We ran PBE+D3(BJ) on a sheet of Sb2S3 (space group C2/m) (2 layers) and found that its cleavage energy is 0.31 J m⁻².
When K2CrF6 (space group I4/mmm) is calculated with r2SCAN+rVV10 (remark: the magnetic order is undecided), the largest site-resolved magnetic moment is 1.59 μB, the magnetization is 0.18 T and the energy change from FM to the most stable non-FM ordering is 1 meV per magnetic atom.
We ran PBEsol+DMFT at 300 K with a fixed double counting on NiPd2Zn (space group P4/mmm, #123) (double counting: fixed, kelvin: 300) and found that its proportion of states on the magnetic ions at the poorer edge of the DMFT band gap, defined as 0 if the gap is absent or set by a broad band is 0.0 %.
When Co2P (space group Fm-3m) is calculated with r²SCAN, the Fermi-surface average of v_F is 5.654 10⁵ m/s, the G_H is 121.6 GPa, the Young's modulus (Voigt–Reuss–Hill average) is 312.7 GPa, the elastic tensor component C11 is 472.0 GPa, the elastic tensor component C12 is 129.5 GPa and the elastic tensor component C44 is 96.37 GPa.
When ordered In0.5Ga0.5N (space group P3m1, #156) (lattice fixed to that of InAlN2) is calculated with PBE, the lowest ω_opt(Γ) (< 0 if imaginary) is 101.7 cm⁻¹.
We ran r²SCAN on scheelite-type KTcO4 (temperature: 300) and found that its four-phonon (4ph) share of scattering among the phonons responsible for heat transport at 300 K from the Peierls–Boltzmann equation in r2SCAN is 24 %.
When LiLu2NbO6 (space group Pmn21, #31) is calculated with r²SCAN, the net spin moment is 0.00 μB/atom.
We ran SevenNet-l3i5 (machine-learned potential) on Ti2Nb3VN6 (space group P3m1, #156) and found that its volume per atom is 10.2 A^3/atom.
When Ca3InH (space group Pm-3m) is calculated with r²SCAN, the volume per atom is 24.6 A^3/atom.
When TiTaC2 (space group I41/amd, #141) is calculated with r²SCAN, the volume per atom is 10.7 A^3/atom.
We ran rev-vdW-DF2 on ZnCl2 (space group P42/nmc, #137) and found that its volume per atom is 24.1 A^3/atom. Measurements on ZnCl2 (P21/c) find a volume of 25.10 Å³/atom (diffraction).
When Li5ON (space group R-3m, #166) (start: r²SCAN) is calculated with GW (G₀W₀@r2SCAN), the theoretical E_g is 4.05 eV.
We ran optB88-vdW on SnO2 (space group P42/nmc) and found that its m_e* is 0.14 m0. In the lab, SnO2 (P42/mnm) shows an electron mass of 0.3 m_e (density-of-states).
When K2LaNpO6 (space group I4/m, #87) is calculated with HSE06, the theoretical E_g^dir is 3.23 eV and the density is 5.51 g cm⁻³.
When Sc2FeSi2 (space group P4/mbm) is calculated with r²SCAN, the largest site-resolved magnetic moment is 2.36 μB, the magnetization is 0.00 T, the magnitude of the spin polarization at the Fermi level is 0.0 % and the energy change from FM to the most stable non-FM ordering is -35.7 meV per magnetic atom.
We ran PBEsol on YIn2Cu3O6 (space group C2/m) and found that its B_0 is 129 GPa.
We ran r²SCAN on ScZn2Sn (space group P4/mmm, #123) and found that its net spin moment is 0.00 μB/atom.
When AlBN2 (space group Pm, #6) (shear strain of +1.8% between the [010] and [100] directions) is calculated with HSE06@PBE, the theoretical E_g is 2.77 eV.
When CsNi2Sb2 (space group C2/m, #12) (spin polarization neglected) is calculated with r²SCAN, the volume per atom is 27.5 A^3/atom.
When Al5Si5C6N4 (space group P3m1, #156) is calculated with PBEsol, Reuss's bound at 300 K, the B_R (300 K, PBEsol) is 198.7 GPa.
We ran PET-OMAD-S (machine-learned potential) on PbSnSe2 (space group R-3m, #166) and found that its volume per atom is 27.4 A^3/atom.
We ran PBE on La2Te (space group I4/mmm, #139) and found that its density is 6.64 g cm⁻³, its ΔE vs. competing phases is 230 meV/atom, its cohesive energy per atom is 4.46 eV per atom and its D(E_F) is 1.08 per eV per atom.
When CaCoO3 (space group Imma, #74) is calculated with r²SCAN, the density is 4.76 g cm⁻³, the ΔE vs. competing phases is 80 meV/atom, the cohesive energy per atom is 5.01 eV per atom and the D(E_F) is 0.29 per eV per atom.
We ran r²SCAN on Ho5O7Cl (space group R-3m) and found that its ε_inf is 3.91.